compound  space group  system  functional  remark  result  lab value
HfTaFe  I4mm  -  r²SCAN  -  free-carrier plasma energy without interband screening 4.77 eV; smallest principal value of unscreened ħω_p 4.32 eV; position of the lowest plasmon resonance 19.98 eV; fraction of incident sunlight absorbed by an opaque specimen 41 %; daylight transmission at 10 nm thickness 18 %; spectral extent of optical hyperbolicity 0.00 eV  -
tetragonal Hf₂TiO₆  P4₂/mnm, no. 136  -  r²SCAN  -  computed smallest valence-to-conduction band separation at the same k-point 3.07 eV; computed band-gap energy (incl. SOC) 3.07 eV  -
tetragonal Rh₄Zn₃Al  P4/mmm, no. 123  -  r²SCAN  -  second-order elastic constant C11 300 GPa; second-order elastic constant C12 154 GPa; second-order elastic constant C13 154 GPa; second-order elastic constant C33 291 GPa; second-order elastic constant C44 117 GPa; second-order elastic constant C66 115 GPa  -
rhombohedral Cs₂Mg₃NpF₁₂  R-3m, no. 166  -  r²SCAN+U  -  modulus of the magnesium nuclear quadrupole coupling e²Qq/h 11.3 MHz; highest ν_NQR(Mg) 3.38 MHz  -
orthorhombic SrYAuSe₃  Pnma, no. 62  -  r²SCAN+rVV10  -  distance to the convex hull 50 meV atom⁻¹; E_coh 4.73 eV atom⁻¹; crystal density 6.75 g/cm^3; DFT+SOC formation energy -1.691 eV atom⁻¹  -
crednerite CuMnO₂  -  -  r²SCANh, Reuss's bound, as under hydrostatic pressure  -  bulk modulus K 115 GPa  bulk modulus = 116 GPa (monoclinic distorted delafossite, powder, synchrotron XRD in diamond anvil cell)
orthorhombic SrCo₂Si₂  Fddd, no. 70  -  r²SCAN  -  plasma frequency 2.94 eV; Fermi velocity v_F (rms) 3.55 ×10⁵ m/s; ρλ 21.7 ×10⁻¹⁶ Ω m²; ħω_p,min 2.81 eV; max. plasma freq. 3.02 eV; product of resistivity and electron mean free path along the most favourable axis 20.5 ×10⁻¹⁶ Ω m²  -
tetragonal CdZnS₂  P-4m2, no. 115  S_Zn center  r²SCAN with HSE06 band edges  -  double acceptor level (1-/2-) above E_v 1.83 eV; double acceptor level (1-/2-) below E_c 0.71 eV  -
triclinic C₁₅H₉BrN₂O₃S  P-1, no. 2  -  r²SCAN+rVV10 shifted to the HSE06 gap  -  n (λ = 589 nm, E at 43° to b) 1.83; refractive index for 589 nm light polarised at an angle of 36° to the a-axis 2.02; refractive index at 30° from [001] at a wavelength of 589 nm 2.27  -
YTi4N5  R-3m  -  r²SCAN  -  heat of formation -1.86 eV atom⁻¹  -
rhombohedral LiVO₃  R3c, no. 161  -  r²SCAN+rVV10  -  crystal density 3.78 g/cm^3; decomposition energy ΔE_d (compound minus competing phases) 17 meV atom⁻¹; E_coh 5.57 eV atom⁻¹  LiVO3 (monoclinic, C2/c): density = 3.0005 g/cm³
Fe2CoRhP2  Pmc21  -  r²SCAN  -  mean Bader effective charge Q_B of Fe 0.47 e; mean Bader effective charge Q_B of Co 0.14 e; mean Bader effective charge Q_B of Rh -0.07 e; mean Bader effective charge Q_B of P -0.51 e  -
Cu2Sb-type MnAlGe  -  +1% (110) biaxial strain  PBEsol  -  lowest zone-centre optic mode frequency (negative when imaginary) 122.9 cm-1  -
tetragonal Ni₉Zn₂Sb  P4/mmm, no. 123  -  r²SCAN  -  smallest nickel–nickel separation d_min 2.48 Å; minimum Ni–Zn interatomic distance 2.48 Å; minimum Ni–Sb interatomic distance 2.56 Å  -
glassy 58.7Ta₂O₅·41.3HfO₂  -  -  r²SCAN with HSE06's shift  a learned potential made the glass  computed Tauc optical gap 4.649 eV; index of refraction at 633 nm 2.113  -
hexagonal ScNb₂B₆  P6/mmm, no. 191  -  PBEsol+DMFT  -  highest long-lived on-site d-electron moment in the paramagnetic (PM) phase 0.077 Bohr magnetons; maximum instantaneous local moment of a d shell 1.674 Bohr magnetons; ratio of the quasiparticle effective mass to the band mass 1.049  -
trigonal PbGe₂SeTe₂  P3m1, no. 156  -  r²SCAN+rVV10  -  heat of formation -0.22 eV atom⁻¹  -
hexagonal CaLaPd₈B₂  P6/mmm, no. 191  -  r²SCAN  -  3d-projected local density of states at the Fermi level per eV per calcium atom 0.21; 5d-projected local density of states at the Fermi level per eV per lanthanum atom 0.33; 4f-projected local density of states at the Fermi level per eV per lanthanum atom 0.041; 4d-projected local density of states at the Fermi level per eV per palladium atom 0.18; 2p-projected local density of states at the Fermi level per eV per boron atom 0.30  -
tetragonal BaSm₂PtO₅  P4/mbm, no. 127  V_Pt center  HSE06  4f levels left out  transition level (0/2-) above E_v 0.56 eV; transition level (0/2-) below E_c 3.33 eV  -
trigonal Li₃LaAs₂  P-3m1, no. 164  -  r²SCAN  -  energy separation between the two highest valence bands 0.00 eV  -
hexagonal Y₃AgGeS₇  P6₃, no. 173  calculated at 600 K  r²SCAN  -  frequency at 50% cumulative lattice thermal conductivity 47 cm-1; frequency at 90% cumulative lattice thermal conductivity 97 cm-1  -
cubic Rb₂KRhF₆  Fm-3m, no. 225  -  HSE06  -  electronic contribution to the dielectric constant 2.18; n 1.48; double refraction 0.000; normal-incidence reflectance below the band gap 0.037; α_el 11.9 Å³ per formula unit  -
Bi2O2Se  I4/mmm  Cd substituting for Bi, 1 in 10  LMBJ  -  largest single-site spin moment (m_max) 0.177 Bohr magnetons  -
KTlTiF6  P312  -  r²SCAN + spin-orbit coupling  -  bandgap (r2SCAN, SOC included) 4.19 eV  -